Simulation summary

rhombohedral GaAl<sub>3</sub>P<sub>2</sub>As<sub>2</sub> (space group R3m, No. 160) (cell parameters taken from GaAl<sub>3</sub>P<sub>2</sub>Sb<sub>2</sub>) was studied in r2SCANh, where its calculated band gap E<sub>g</sub> equals 1.75 eV.
Within r²SCAN, Ga4PBi3 (space group P-43m) (on the lattice of Ga4AsBi3) is found to have a calculated band gap E<sub>g</sub> of 0.00 eV.
Ca2V2O7 (space group P-1) was studied in HSE, where its calculated band gap E<sub>g</sub> equals 4.56 eV. As measured, it has a band gap of 2.67 eV (powder, UV-visible absorption edge).
monoclinic MnCoPd<sub>2</sub>Ni<sub>2</sub> (space group P2/m, No. 10) (uniaxially strained by -0.75% along [010]) was studied in HISS (remark: doubtful: the cell isn't fully relaxed), where its calculated band gap E<sub>g</sub> equals 0.00 eV.
Within DD-RSH-CAM, SrCa3TeS3 (space group Amm2) is found to have a calculated band gap E<sub>g</sub> of 3.19 eV.
Cs3SrGe2Cl9 (space group P-3m1) was studied in HSE, where its calculated band gap E<sub>g</sub> equals 3.28 eV.
Within HSE, trigonal Ta<sub>3</sub>SIBr<sub>6</sub> (space group P3m1, No. 156) is found to have a calculated band gap E<sub>g</sub> of 1.58 eV.
BaMnCoAs2 (space group I-4m2) was studied in HSE, where its calculated band gap E<sub>g</sub> equals 0.26 eV.
orthorhombic La<sub>3</sub>BiO<sub>4</sub>Se<sub>3</sub> (space group Amm2, No. 38) was studied in HSE, where its calculated band gap E<sub>g</sub> equals 2.27 eV.
orthorhombic Ta<sub>4</sub>Nb<sub>4</sub>MnFe (space group Cmmm, No. 65) (uniaxially strained by +0.8% along [010]) was studied in vdW-DF-cx, where its calculated band gap E<sub>g</sub> equals 0.00 eV.
rhombohedral perovskite BiAlO<sub>3</sub> (under biaxial strain of +1% in the (10-10) plane) was studied in HSE, where its calculated band gap E<sub>g</sub> equals 4.16 eV.
cubic Mn<sub>3</sub>Ga (space group Pm-3m, No. 221) was studied in MVS, where its calculated band gap E<sub>g</sub> equals 0.00 eV. In the lab, Mn3Ga (tetragonal DO22, I4/mmm) shows a band gap of 0 eV (a metal, no gap).
rhombohedral Y<sub>3</sub>GaAlN<sub>5</sub> (space group R3m, No. 160) (cell parameters taken from In<sub>3</sub>GaAlN<sub>5</sub>) was studied in HSE, where its calculated band gap E<sub>g</sub> equals 2.69 eV.
Within HSE12s+SOC, tetragonal Ti<sub>3</sub>Pd<sub>5</sub> (space group P4/mmm, No. 123) (under 10 GPa pressure) is found to have a calculated band gap E<sub>g</sub> of 0.00 eV.
Within GGA-PBEsol, orthorhombic Ag<sub>2</sub>Au<sub>3</sub>Zn<sub>3</sub> (space group Immm, No. 71) is found to have a calculated band gap E<sub>g</sub> of 0.00 eV.
Within an optimally tuned hybrid with spin-orbit coupling, orthorhombic AgCd<sub>2</sub>BS<sub>4</sub> (space group Pmn2<sub>1</sub>, No. 31) is found to have a calculated band gap E<sub>g</sub> of 3.04 eV.